Y8Si3Te3S [R-3m] by r2SCAN+rVV10 -> electrons per atom (filled shells, Te 5p) 4.5, band centre from the Fermi level (filled shells, Te 5p) -3.91 eV, electrons per atom (filled shells, S 3p) 4.7, band centre from the Fermi level (filled shells, S 3p) -4.83 eV
Ti5Te4 [I4/m] by PBEsol+DMFT -> largest lasting moment of a d shell in the paramagnet 0.251 μB, largest instantaneous moment of a d shell 1.704 μB
C15H16ClNO2S [P-1] by HSE06 hybrid DFT -> calculated least direct gap 4.45 eV, calculated band gap with spin-orbit coupling 4.45 eV
Li3AgHg [C2/c] by r2SCAN meta-GGA -> nearest neighbours (Li–Hg) 2.77 Å, nearest neighbours (Li–Ag) 2.78 Å
CoPdAs4 [P2/m] by r2SCAN meta-GGA -> colour CIELAB (L*) 79, colour CIELAB (a*) -3, colour CIELAB (b*) 1, colour CIELAB (C*) 4
Fr2MoAuI6 [Fm-3m] by PBEsol+SOC -> largest spin moment on one atom 2.411 μB, largest orbital moment on one atom, in size 0.027 μB
kesterite Ag2ZnSnTe4, temperature: 900, bands: hse06, doping: 19 by Boltzmann transport at a constant relaxation time (r2SCAN's bands fitted to HSE06's, with spin-orbit coupling) -> Seebeck coefficient with 10¹⁹ electrons per cm³ at 900 K from the bands alone -321 μV/K, conductivity mass with 10¹⁹ electrons per cm³ at 900 K 0.31 mₑ, complexity factor with 10¹⁹ electrons per cm³ at 900 K 1.5, peak power factor with electrons at 900 K for 10 fs 20.8 μW/(cm K²), peak power factor with electrons at 900 K for 10 fs along the best axis 28.5 μW/(cm K²), ratio of the best axis's peak power factor with electrons at 900 K to the worst axis's at that doping 5.3
SrAgZn2In [Imm2], (100) surface, 8.7 Å film by HISS (remark: doubtful: it includes the strain energy of another functional's geometry) -> surface energy 0.8 J/m2
Hg5S2Se2Te [I-4m2] by DFT-LDA (remark: doubtful: it includes the strain energy of another functional's geometry) -> formation energy -0.2 eV/atom
rutile plumbic oxide by DFT-LDA -> lowest optical phonon at the zone centre (negative if imaginary) -48.80 cm⁻¹
Mg2Pd3Zn [P4/mmm] by DFT (PBEsol) -> lowest optical phonon at the zone centre (negative if imaginary) 84.06 cm⁻¹, resistivity from phonons at 300 K (in the basal plane) 4.317 μΩ cm, resistivity from phonons at 300 K (along c) 2.861 μΩ cm, electron-phonon coupling constant λ 0.134, electrons' mean free path at 300 K 36.86 nm
Mg2Si2As3P [C2] by r2SCAN meta-GGA -> electron mass (along c) 0.34 m_e, electron mass (along b) 0.35 m_e, electron mass (normal to the bc plane) 0.40 m_e
cesium europium tribromide [Pnma] by r2SCAN+rVV10 (remark: without LO-TO splitting) -> highest zone-center phonon 157 cm-1
Mg2NiAg [P4/mmm] by r2SCAN meta-GGA -> resistivity times mean free path along worst axis 12.5 ×10⁻¹⁶ Ω m², spin polarisation of current 23 %
Ca2Rh5ZnSi2 [P4/mbm] by r2SCAN meta-GGA -> states at the Fermi level per eV per atom of its element (Ca 3d) 0.15, states at the Fermi level per eV per atom of its element (Rh 4d) 0.42, states at the Fermi level per eV per atom of its element (Zn 3d) 0.009, states at the Fermi level per eV per atom of its element (Si 3p) 0.26
YScIn2 [Pmmm] by r2SCAN meta-GGA -> mean Bader charge (Y) 1.30 e, mean Bader charge (Sc) 1.31 e, mean Bader charge (In) -1.31 e
B-ditantalum pentoxide [C2/c], holes by HSE06+SOC -> Seebeck coefficient at 300 K (doping 1e+18 per cm³) 677 μV/K, Seebeck coefficient at 300 K (doping 1e+19 per cm³) 479 μV/K, Seebeck coefficient at 300 K (doping 1e+20 per cm³) 285 μV/K, Seebeck coefficient at 300 K (doping 1e+21 per cm³) 115 μV/K
Cu3MnS4 [Pmn21] by r2SCAN meta-GGA -> field gradient Vzz (Mn) 2.13 ×10²¹ V/m², field gradient's asymmetry (Mn) 0.41, quadrupole coupling size (Mn) 17.0 MHz, highest NQR line (Mn) 4.94 MHz
Ti2NiAg [Fm-3m] by PET-OMat-S (machine-learned potential) -> lowest optical phonon at the zone centre (negative if imaginary) 54.32 cm⁻¹
alpha-Sn [Fd-3m], -2% uniaxial strain along [110] by HSE06 hybrid DFT (remark: doubtful) -> calculated band gap 0.3 eV [measured: unstrained Sn (Fd-3m): band gap = 0 eV (at an unstated temperature)]
K5GaSn2 [P21/m] by r2SCAN meta-GGA -> mean Bader charge (K) 0.72 e, mean Bader charge (Ga) -0.60 e, mean Bader charge (Sn) -1.49 e
LaTaON2 [Fmmm] by HSE06+SOC -> undoped conductivity over relaxation time (900 K) 0.00098 ×10¹⁸ per Ω m s
Ba2Mg2P3 [C2/m], T/K = 600 by r2SCAN+rVV10 -> median free path (heat carriers) 26 nm, median speed (heat carriers) 2.6 km/s, median lifetime (heat carriers) 9.8 ps
δ-niobium(III) nitride by r2SCAN meta-GGA -> shear modulus 131 GPa, Young's modulus 347 GPa, Poisson ratio 0.32, density 8.27 g/cm³, hydrostatic bulk modulus 326 GPa, universal anisotropy index 2.5 [measured: shear modulus = 165 GPa (Voigt average of elastic constants measured by neutron scattering), Young's modulus = 360 GPa (cubic, 298 K), Poisson's ratio = 0.26 (sound velocity), density = 8.43 g/cm³ (B1 (NaCl)), bulk modulus = 348 GPa]
Ca2ScPt4Si3 [P-4m2] by r2SCAN meta-GGA (remark: metallic, and in good metals electrons carry most of the heat) -> bulk over shear modulus 3.65, longitudinal sound speed 4.39 km/s, transverse sound speed 1.96 km/s, mean sound speed 2.22 km/s, Debye temperature 250 K, minimum lattice thermal conductivity 0.67 W/(m K)
WS8Cl6 [P-1] by r2SCAN+rVV10 -> field gradient Vzz (W) -3.15 ×10²¹ V/m², field gradient's asymmetry (W) 0.25
I41/amd Sn(110) on I41/a SrZnF4(101) by r2SCAN+rVV10 with HSE06 band edges (remark: this method failed a lab check: a barrier's change between two metals on one substrate) -> electron barrier 2.61 eV, hole barrier 5.05 eV
Cd2BiAsO6 [Cmc21], V_{O}^{0} defect (site 2 of 4), supercell size: 40 atoms, reference: pure elements by SevenNet-0 (machine-learned potential) -> formation energy 2.0 eV
sperrylite (platinum diarsenide), Sn_{As} defect by DD-RSH-CAM -> transition level above valence band (0/-1) 0.00 eV, transition level below conduction band (0/-1) 0.37 eV
α-aluminum(III) oxide, Cu_{i} defect by DD-RSH-CAM (remark: further charges may be stable) -> zero phonon line (electron capture at charge +2) 5.07 eV, relaxation energy (electron capture at charge +2) 1.62 eV, mean phonon energy (electron capture at charge +2) 91 meV, lower bound on the Huang Rhys factor (electron capture at charge +2) 17.9, classical barrier to nonradiative capture (electron capture at charge +2) 1.84 eV, emission peak if radiative (electron capture at charge +2) 3.45 eV
C6H12N2O8 [P-1], under an applied pressure of 6 GPa by HSE06+D3 -> longest distance from O to its first shell of neighbours 1.253 Å, change in volume -19.90 %
Y3Pt8Au [R3m] by r2SCAN meta-GGA -> mean Bader basin volume (Y) 14.3 Å³, mean Bader basin volume (Pt) 19.4 Å³, mean Bader basin volume (Au) 21.1 Å³